r2SCAN+rVV10 predicts that Pt(111) on SnO2(101) has an interfacial separation of 1.88 angstrom.
HSE06 predicts that TaZnCd2In3 [#12] has an enthalpy of formation of 0.06 eV per atom.
r2SCAN predicts that Co3Ga3Ge [#166] has a ρλ along the worst axis of 11.3 ×10⁻¹⁶ Ω m² and a spin polarization of the current of 33 %.
r2SCAN gives Er4Pt9Al24 [#2] a second-order elastic constant C45 of -0.6 GPa, a second-order elastic constant C46 of 1.5 GPa and a second-order elastic constant C56 of -1.3 GPa.
rVV10 gives BrF3 (bromine(III) fluoride) [#36] a volume per atom of 15.8 Å³/atom. Measurements on BrF3 (Cmc21) find a volume of 16.07 Å³/atom (diffraction).
r2SCAN gives Pd3SnSb2 [#11] an average atomic basin volume of palladium from Bader analysis of 18.8 Å^3, an average atomic basin volume of tin from Bader analysis of 21.2 Å^3 and an average atomic basin volume of antimony from Bader analysis of 22.3 Å^3.
r2SCAN with HSE06 band edges gives copper-site erbium in Cu2ScGaO4 [#164] (remark: further charges may be stable; 4f levels left out) a charge-state transition level (2+/1+) referenced to the VBM of 2.29 eV, a charge-state transition level (2+/1+) under the CBM of 0.23 eV, a charge-state transition level (1+/0) referenced to the VBM of 2.46 eV and a charge-state transition level (1+/0) under the CBM of 0.06 eV.
r2SCAN+U and HSE06 gives HfV2O6 [#8] a second-order elastic constant C11 of 316 GPa, a second-order elastic constant C12 of 97.8 GPa, a second-order elastic constant C13 of 133 GPa, a second-order elastic constant C22 of 313 GPa, a second-order elastic constant C23 of 111 GPa and a second-order elastic constant C33 of 266 GPa.
r2SCAN gives a (100)-oriented film of Mn5Ge (roughly 7 Å in thickness, outermost Mn sites occupied by Cu) a total magnetic moment per atom of 1.33 μ_B/atom.
r2SCAN+U gives Ni9O10 [#2] a hole mass 14° off the c-axis of 1.0 m_e, an effective hole mass along a direction 24 degrees from the crystallographic b axis of 3.3 m_e and an effective hole mass along a direction tilted 24° from the normal to the b–c plane of 7.0 m_e.
r2SCAN predicts that Sr2Rh3PtGe4 [#115] has an average atomic basin volume of strontium from Bader analysis of 17.3 Å^3, an average atomic basin volume of rhodium from Bader analysis of 20.9 Å^3, an average atomic basin volume of platinum from Bader analysis of 22.9 Å^3 and an average atomic basin volume of germanium from Bader analysis of 17.2 Å^3.
r2SCAN+rVV10 predicts that Na2LiInBr4 [#63] has an effective mass of electrons along the crystallographic a axis of 0.77 m_e, a c-axis electron effective mass of 1.1 m_e and an electron effective mass along b of 3.1 m_e.